{"formula": "YbTcO₃", "sg": "R3c", "xc": "DFT-HSE06", "calculated band-gap energy [eV]": 0.00}
{"formula": "Nb4Mn4Ni4Zn3Ga", "sg": "P-43m", "xc": "DFT-HSE06", "calculated band-gap energy [eV]": 0.00}
{"formula": "YScH₂Cl₄", "sg": "P6̄m2", "xc": "r2SCAN+rVV10", "calculated band-gap energy [eV]": 3.43}
{"formula": "Cs₂Hg₃I₈", "sg": "Cm", "xc": "DFT-HSE06", "calculated band-gap energy [eV]": 2.61}
{"formula": "CdBe₂Te₃", "sg": "Cmc2₁", "xc": "r2SCAN+rVV10", "calculated band-gap energy [eV]": 2.26}
{"formula": "KCu₂H₃", "sg": "Cmcm", "xc": "DFT-HSE06", "calculated band-gap energy [eV]": 2.66}
{"formula": "ordered In₀.₆Ga₀.₄As₀.₂P₀.₈", "sg": "Imm2", "xc": "DFT-HSE06", "calculated band-gap energy [eV]": 1.39}
{"formula": "Ba₂BiBr", "sg": "R3̄m", "case": "-3% isotropic strain within the (0001) plane", "xc": "DFT-HSE06", "calculated band-gap energy [eV]": 1.27}
{"formula": "SrMnSn₃", "sg": "Pm3̄m", "xc": "DFT-PBEsol", "remark": "not the ground state", "calculated band-gap energy [eV]": 0.00}
{"formula": "NaAgV2O4F4", "sg": "P2/c", "xc": "DFT-r2SCAN", "calculated band-gap energy [eV]": 1.98}
{"formula": "Mn₂GeBr₆", "sg": "P3̄1m", "case": "P3̄1m ordered phase, 67% dissimilar pairs", "xc": "r2SCAN+rVV10", "calculated band-gap energy [eV]": 2.76}
{"formula": "SrBeSi₂As₄", "sg": "I4̄", "xc": "r2SCAN+rVV10", "calculated band-gap energy [eV]": 0.19}
{"formula": "FrP₇", "sg": "Pbcm", "xc": "r2SCAN+rVV10", "calculated band-gap energy [eV]": 1.41}
{"formula": "SrFe3Cr9O19", "sg": "P63/mmc", "xc": "DFT-HSE06", "calculated band-gap energy [eV]": 1.84}
{"formula": "Li₂MgCoN₂", "sg": "R3m", "xc": "HSEsol", "remark": "not the ground state; doubtful", "calculated band-gap energy [eV]": 0.94}
{"formula": "YTiTaO₆", "sg": "Pna2₁", "xc": "G0W0 with spin-orbit coupling", "calculated band-gap energy [eV]": 5.16}
{"formula": "SrIr2", "sg": "Fd-3m", "xc": "DFT-HSE06", "calculated band-gap energy [eV]": 0.00, "measured": "band gap 0 eV (Laves, a metal, no gap)"}
{"formula": "AgBiP2Se6", "sg": "R-3", "case": "on the r2SCAN+rVV10 structure", "xc": "G0W0@r2SCAN", "calculated band-gap energy [eV]": 2.27, "measured": "band gap 1.6 eV (an indirect gap, at 20 K, by optical transmission, on a thin flake)"}
{"formula": "HfTaB₄", "sg": "Pmmm", "case": "cell parameters taken from HfZrB₄", "xc": "DFT-HSE06", "calculated band-gap energy [eV]": 0.00}
{"formula": "CoZr₄N₅", "sg": "I4/m", "case": "spin-restricted", "xc": "DFT-HSE06", "calculated band-gap energy [eV]": 0.00}
{"formula": "InGaZnO₄", "sg": "R3m", "case": "+2% [0001] uniaxial strain, lateral dimensions fixed", "xc": "DFT-HSE06", "calculated band-gap energy [eV]": 2.87, "measured": "unstrained InGaZnO4 (R-3m): band gap 3.5 eV (single crystal)"}
{"formula": "Zr₃Co₃Zn₂Hg", "sg": "Amm2", "case": "-1.5% isotropic strain within the (001) plane", "xc": "HISS", "calculated band-gap energy [eV]": 0.00}
{"formula": "CaB₁₂H₁₂", "sg": "C2/c", "xc": "DFT-HSE06", "calculated band-gap energy [eV]": 6.38}
{"formula": "alpha-La(IO₃)₃", "xc": "DFT-r2SCAN", "calculated band-gap energy [eV]": 3.61}
{"formula": "Sr₂HfPtO₆", "sg": "Fm3̄m", "case": "10 GPa", "xc": "DD-RSH-CAM", "calculated band-gap energy [eV]": 5.15}
{"formula": "rock-salt ZnS", "sg": "Fm-3m", "xc": "DFT-HSE06", "remark": "doubtful", "calculated band-gap energy [eV]": 0.73, "measured": "ZnS (phase not stated): band gap 3.66 eV (direct, bulk)"}
{"formula": "RbYbZrF₇", "sg": "Cmcm", "xc": "DFT-HSE06", "calculated band-gap energy [eV]": 1.73}
{"formula": "In₂WN₄", "sg": "R3̄", "xc": "DFT-HSE06", "calculated band-gap energy [eV]": 3.15}
{"formula": "Cu7Ge", "sg": "Fm-3m", "case": "+2.25% shear strain between [110] and [001]", "xc": "DFT-HSE06", "calculated band-gap energy [eV]": 0.00}
{"formula": "Cd₂P₃I", "sg": "C2/c", "xc": "DFT-HSE06", "calculated band-gap energy [eV]": 1.79, "measured": "band gap 1.74 eV (powder)"}
{"formula": "RbCeCl5", "sg": "C2/c", "xc": "DFT-HSE06", "calculated band-gap energy [eV]": 2.95}
{"formula": "CsIF₆", "sg": "R3̄m", "xc": "DFT (LDA)", "calculated band-gap energy [eV]": 4.12}